First-principles data

boron subarsenide (space group R-3m, rhombohedral) / r2SCAN / fixed-lattice dE_CBM/dT at 300 K -0.12 meV/K / zero-point shift ΔE_CBM excluding lattice expansion -69 meV / phonon-induced CBM shift at T = 300 K in a fixed cell -86 meV
PrNiGe2 (space group Cmcm, orthorhombic) / r2SCAN / elastic constant C11 154 GPa / elastic constant C12 73.1 GPa / elastic constant C13 64.6 GPa / elastic constant C22 175 GPa / elastic constant C23 84.5 GPa / elastic constant C33 171 GPa
Fe4RhSi(110) surface (space group P4/mmm, tetragonal) / r2SCAN / surface formation energy 2.10 J m-2
Ni3Au2In2 (space group R-3m, rhombohedral) / r2SCAN / zz component of the In electric-field-gradient tensor in its principal axis system 12.1 ×10²¹ V/m² / asymmetry parameter η of the In EFG tensor 0.00 / modulus of the indium nuclear quadrupole coupling e²Qq/h 226 MHz / highest-frequency In NQR line 37.6 MHz
Y3Co8Cu (space group R3m) / r2SCAN / μ_0M_s 0.67 T / electron spin polarisation at ε_F -63 %
BiMg2O4 (space group Fd-3m, cubic) / HSE06 (remark: without spin-orbit coupling) / HSE06 Fermi surface complexity factor for electrons 1.1 / smallest principal electron effective mass (HSE06) 0.67 m_e / HSE06 electron effective mass along the heaviest direction 0.67 m_e / HSE06 minimum direct CB1–CB2 splitting near the CBM 0.19 eV / assured n-type complexity factor calculated with the HSE06 hybrid functional 1.1 / assured electron density-of-states effective mass (HSE06) 0.71 m_e
GaN4 (space group C2/m, monoclinic) / r2SCAN / calculated density 4.418 g/cm^3 / mean nearest-neighbour distance 1.418 Å / lattice parameter along the a axis 7.536 Å / lattice parameter b 3.075 Å / cell length c 5.116 Å / angle β between the conventional lattice vectors a and c 127.1 degrees
Ta2W4Ti (space group R-3m) / r2SCAN / resistivity ρ at 300 K 14.4 μΩ-cm
Sc3AlSe6 (space group Cmc21, orthorhombic) / r2SCAN shifted to the HSE06 gap / calculated excess of the optical onset over the energy gap 0.22 eV / direct-transition absorption onset at α = 10 × 10⁴ cm⁻¹ 2.78 eV / coefficient of direct absorption for 589 nm light 0.00 per μm / theoretical maximum power conversion efficiency of a 0.5 μm thick solar cell from direct absorption 14.4 %
KLiGa2Br8 (space group R-3, rhombohedral) / r2SCAN+rVV10 / m_h (∥ ab) 5.1 m_e / c-axis hole mass m_h,c 6.8 m_e
1T-stannic sulfide, point defect Al_Sn, at the allowed chemical potentials that minimize its formation energy / r2SCAN+rVV10 with HSE06 band edges / defect formation energy with E_F halfway between the VBM and CBM 0.77 eV
CoTiSe4 (space group P2/m) / r2SCAN+rVV10 / zz component of the Co electric-field-gradient tensor in its principal axis system 3.11 ×10²¹ V/m² / asymmetry parameter η of the Co EFG tensor 0.46 / modulus of the cobalt nuclear quadrupole coupling e²Qq/h 31.6 MHz / highest-frequency Co NQR line 6.62 MHz / zz component of the Ti electric-field-gradient tensor in its principal axis system -3.27 ×10²¹ V/m² / asymmetry parameter η of the Ti EFG tensor 0.10
MnAl12 (space group Im-3) / r2SCAN / largest site-resolved magnetic moment 2.09 Bohr magnetons / μ_0M_s 0.00 T / Fermi-level spin polarization magnitude 0.00 % / energy of the lowest non-ferromagnetic order relative to the ferromagnetic state -97 meV per magnetic atom
chlorine interstitial at the NiSi0.5Ge0.5(10-1)/Si0.5Ge0.5(111) interface, 1.88×10¹⁴ cm⁻² / HSE06 (remark: an idealized interface; the same calculation in r2SCAN failed its lab check) / ΔE (main interface site → interstitial site in bulk Si0.5Ge0.5) 2.17 eV / ΔE (main interface site → interfacial interstitial site) 0.00 eV / ΔE (main interface site → interstitial site in bulk NiSi0.5Ge0.5) 3.64 eV
ordered Ba0.8Ca0.2Se (space group R-3m, rhombohedral) / r2SCAN + SOC / depth of the split-off band below the valence-band maximum 0.40 eV / spin splitting ΔE_VB 0.00 meV / valence-band spin-splitting strength α_v 0.00 eV Å / spin splitting Δ_CB 0.00 meV / conduction-band spin-splitting coefficient α 0.00 eV Å
BiMgFe2O6 (space group R3, rhombohedral) / r2SCAN+U / ⟨q_Bader⟩(Bi) 2.17 e / ⟨q_Bader⟩(Mg) 1.76 e / ⟨q_Bader⟩(Fe) 1.90 e / ⟨q_Bader⟩(O) -1.29 e
LiSr2YTe4 (space group P2/m) / r2SCAN shifted to the HSE06 gap + SOC / n(0) 2.54 / high-frequency relative permittivity 6.48 / refractive index at a wavelength of 589 nm 2.85 / optical birefringence (λ → ∞) 0.079 / Δn at 589 nm 0.135 / direct-transition absorption onset at α = 1 × 10⁴ cm⁻¹ 2.43 eV
Sc2AlN3 (space group Pmmn, orthorhombic) / PBEsol (remark: without LO-TO splitting) / top zone-centre optical mode 710 1/cm
Ta2Nb4Si5 (space group Ibam, orthorhombic) / r2SCAN / 5d-projected electron count per Ta site in the occupied bands 4.2 / centre of gravity of the occupied Ta 5d states with respect to the Fermi energy -3.16 eV / 4d-projected electron count per Nb site in the occupied bands 4.4 / centre of gravity of the occupied Nb 4d states with respect to the Fermi energy -2.67 eV / 3p-projected electron count per Si site in the occupied bands 2.8 / centre of gravity of the occupied Si 3p states with respect to the Fermi energy -3.95 eV
K6SI2Cl2 (space group C2/m) / HSE06 / calculated lowest direct bandgap 2.98 eV / calculated band-gap energy (incl. SOC) 2.97 eV / calculated spin-orbit-corrected direct band-gap energy 2.97 eV
gallium monoarsenide (space group P42/mnm, tetragonal), +3.6% biaxial strain parallel to (001) / HSE06 (remark: without LO-TO splitting) / top zone-centre optical mode 269 1/cm; vs measured: unstrained GaAs (F-43m): highest zone-centre phonon = 269 cm⁻¹ (far-infrared ellipsometry)
C13H15ClN4O3 (space group P1) / r2SCAN+rVV10 / calculated band gap 3.43 eV
Pb(XeF2)3(PF6)2 (space group C2/m) / r2SCAN+rVV10 / hole DOS mass m_dh 2.7 m_e / VB effective density of states at 300 K 1.1e+20 per cm³ / energy separation between the two highest valence bands 0.03 eV
ScPtPdCd (space group I-4m2, tetragonal) / MACE-MPA-0 (machine-learned potential) / average volume per atom 17.5 Å3/atom
CsMg4PAs2 (space group P4/mmm, tetragonal) / AM05 (remark: doubtful) / effective mass of electrons 0.34 m_e
Ba2Pd3GaSn4 (space group P-4m2, tetragonal) / r2SCAN / N_5d(E_F) of Ba in states/(eV·Ba atom) 0.44 / N_4d(E_F) of Pd in states/(eV·Pd atom) 0.23 / N_4s(E_F) of Ga in states/(eV·Ga atom) 0.076 / N_4p(E_F) of Ga in states/(eV·Ga atom) 0.23 / N_5s(E_F) of Sn in states/(eV·Sn atom) 0.052 / N_5p(E_F) of Sn in states/(eV·Sn atom) 0.48
CoCuAl2 (space group Fm-3m, cubic), point defect Ni_Cu, 1 out of 8 / HSE06 / substitutional energy -1.20 eV
V2Ni2PtPd (space group Pmm2, orthorhombic), -0.5% biaxial strain parallel to (100) / WC / calculated band gap 0.00 eV
TiP2O6F2 (space group P-3m1, trigonal), conduction-band electrons / r2SCAN + SOC / S (300 K, doping 1e+18 cm⁻³) -613 μV/K / S (300 K, doping 1e+19 cm⁻³) -416 μV/K / S (300 K, doping 1e+20 cm⁻³) -222 μV/K / S (300 K, doping 1e+21 cm⁻³) -68 μV/K
Zr2Ru3In (space group P4/mmm) / r2SCAN / R at λ = 450 nm 51 % / R at λ = 550 nm 50 % / R at λ = 633 nm 48 % / R at λ = 650 nm 48 %
Ba2MgMoO6 (space group Fm-3m, cubic), neutral point defect V_Mg, under magnesium-rich conditions / r2SCAN / energy of formation with atoms fixed at their unrelaxed positions 10.18 eV / ΔM_net 0.0 Bohr magnetons
Y4SiPS2 (space group P2/m, monoclinic) / r2SCAN / E_form -1.88 eV per atom